Calculated properties

Task: estimate the DFT (r2SCAN) result for Zr6InBi2 (space group P-62m, hexagonal).
Answer: volume 23.7 Å³ per atom

Q: What does r2SCAN+D3(BJ)+SOC give for Y3PtAl3Ge2 (space group P-62m)?
A: The volume is 19.4 Å³ per atom.

Q: What does DFT (PBEsol) give for YHfTaO6 (space group P-31c, trigonal)?
A: The volume is 13.0 Å³ per atom.

Task: estimate the DFT (PBEsol) result for Sn2Pb2SSe3 (space group P3m1, trigonal).
Answer: volume 33.1 Å³ per atom

Q: What does DFT (PBEsol) give for NaBiSn2O6 (space group R3, rhombohedral)?
A: The volume is 13.0 Å³ per atom.

Task: estimate the DFT (r2SCAN) result for ScFe4B4 (space group P21/m).
Answer: volume 9.5 Å³ per atom

Q: What does DFT (r2SCAN) give for VIr2Zn (space group P4/mmm, tetragonal) (at 8 GPa)?
A: The volume is 13.3 Å³ per atom.

Task: estimate the CHGNet 0.3.0 (machine-learned potential) result for Ca3SrNb2O9 (space group P-3m1, trigonal).
Answer: volume 15.6 Å³ per atom

Task: estimate the DFT (r2SCAN) result for CeTh5S6 (space group C2/m).
Answer: volume 23.5 Å³ per atom

Q: What does hybrid DFT (HSE06) give for Rb2PdF5 (space group P4/mmm, tetragonal)?
A: The volume is 20.2 Å³ per atom.

Task: estimate the hybrid DFT (HSE06) result for InAs3O6 (space group P-1, triclinic).
Answer: volume 18.4 Å³ per atom

Q: What does EAM (force field) give for CoPd4Ni2Fe (space group P4mm, tetragonal)?
A: The volume is 13.2 Å³ per atom.

Q: What does r2SCANh give for alpha-SnS (no spin)?
A: The volume is 25.7 Å³ per atom.
Experiment gives SnS (Pnma) a volume of 24.31 Å³/atom (diffraction).

Q: What does DFT (r2SCAN) give for Sc4Ni3Au (space group R-3m, rhombohedral)?
A: The volume is 16.6 Å³ per atom.

Q: What does r2SCAN+rVV10 give for LaPdSb3 (space group Pbcm, orthorhombic)?
A: The volume is 26.0 Å³ per atom.
As measured, it has a volume of 25.63 Å³/atom (298 K, diffraction).

Q: What does r2SCAN+SOC give for LaSc3 (space group P-6m2)?
A: The volume is 27.7 Å³ per atom.

Task: estimate the DFT (r2SCAN) result for NaCu2PSe4 (space group I-42m, tetragonal).
Answer: volume 22.4 Å³ per atom

Q: What does DFT (r2SCAN) give for Nd3NbO7 (space group Cmcm)?
A: The volume is 14.3 Å³ per atom.
As measured, it has a volume of 14.20 Å³/atom (diffraction).

Q: What does DFT (r2SCAN) give for HfNbV (space group Imma, orthorhombic)?
A: The volume is 18.3 Å³ per atom.

Q: What does DFT (PBEsol) give for HfTi5N6 (space group P4/mmm, tetragonal)?
A: The volume is 9.7 Å³ per atom.

Q: What does MACE-MPA-0 (machine-learned potential) give for CdFe3N4 (space group Pc, monoclinic)?
A: The volume is 11.1 Å³ per atom.

Task: estimate the DFT (r2SCAN) result for LaRuPdGe2 (space group I-4m2, tetragonal).
Answer: volume 19.0 Å³ per atom

Q: What does r2SCAN+U+rVV10 give for K2BaMnBr6 (space group P21/c, monoclinic)?
A: The volume is 33.6 Å³ per atom.

Task: estimate the DFT (r2SCAN) result for NbNiCuZn (space group P4mm, tetragonal).
Answer: volume 13.2 Å³ per atom

Task: estimate the GFN1-xTB (tight binding) result for Ti2V3C4 (space group C2/m, monoclinic) (at 4 GPa).
Answer: volume 9.5 Å³ per atom

Task: estimate the hybrid DFT (HSE06) result for AuGaTe2 (space group I-42d, tetragonal) (+3.6% uniaxial strain along [110]).
Answer: volume 30.4 Å³ per atom

Q: What does r2SCAN+rVV10 give for a random mixed crystal of Cu0.625Ag0.375AlTe2 (space group I-42d, tetragonal)?
A: The volume is 28.2 Å³ per atom.

Task: estimate the r2SCAN+rVV10 result for FrLiCu2Cl4 (space group I222, orthorhombic).
Answer: volume 27.7 Å³ per atom

Task: estimate the SCAN+rVV10 result for NaSrAs (space group F-43m, cubic).
Answer: volume 30.7 Å³ per atom
Experimentally, NaSrAs (P-62m) has a volume of 27.04 Å³/atom (diffraction).

Q: What does DFT (r2SCAN) give for Pd5Bi3 (space group Cmcm, orthorhombic)?
A: The volume is 19.3 Å³ per atom.

Q: What does r2SCAN+rVV10 give for Ag2Zn3SiAs4 (space group P1, triclinic)?
A: The volume is 20.6 Å³ per atom.

Q: What does DFT (r2SCAN) give for Sr2MgSn2 (space group C2/m, monoclinic)?
A: The volume is 31.9 Å³ per atom.